First-principles data

1. Y2IrO6 (space group P21/c): r2SCAN net spin moment 0.00 μB/atom
2. ScRh3C (space group Pm-3m): SCAN net spin moment 0.00 μB/atom
3. Zr2CuSi4 (space group Cmcm): r2SCAN+rVV10 net spin moment 0.00 μB/atom
4. Nd6ErTe8 (space group Fm-3m): r2SCAN+rVV10 (remark: 4f moments left out) net spin moment 0.00 μB/atom
5. Cs2In2As3 (space group C2/m): r2SCAN net spin moment 0.00 μB/atom
6. ZrSeS (space group P3m1): HSE06+D3 net spin moment 0.00 μB/atom
7. MnGa4 (space group Im-3m), +1.5% shear strain between [110] and [001]: rVV10 (remark: not the ground state) net spin moment 0.12 μB/atom
8. AuSbF6 (space group P-1): r2SCAN net spin moment 0.00 μB/atom
9. MgMnCu4Ga2 (space group P4/mmm): r2SCAN net spin moment 0.51 μB/atom
10. KSr2MnBr8 (space group P2/m): r2SCAN+U+rVV10 net spin moment 0.00 μB/atom
11. CuCrF6 (space group P-1): r2SCAN+U net spin moment 0.12 μB/atom
12. EuAg4Sb2 (space group R-3m): r2SCAN net spin moment 0.99 μB/atom; vs expt.: saturation moment per atom 0.9857 μB (trigonal CaCu4P2-type, single crystal, in a saturating field, 2 K, VSM magnetisation)
13. Sr6As2PSe (space group P21/c): r2SCAN+rVV10 net spin moment 0.10 μB/atom
14. Ba3SrRh2O9 (space group P-3m1): r2SCAN net spin moment 0.27 μB/atom
15. Cu3HfTa3O12 (space group R-3): r2SCAN (remark: the magnetic order is undecided) net spin moment 0.11 μB/atom
16. Ir3Co (space group I4/mmm), +2% uniaxial strain along [001]: OFR2 net spin moment 0.41 μB/atom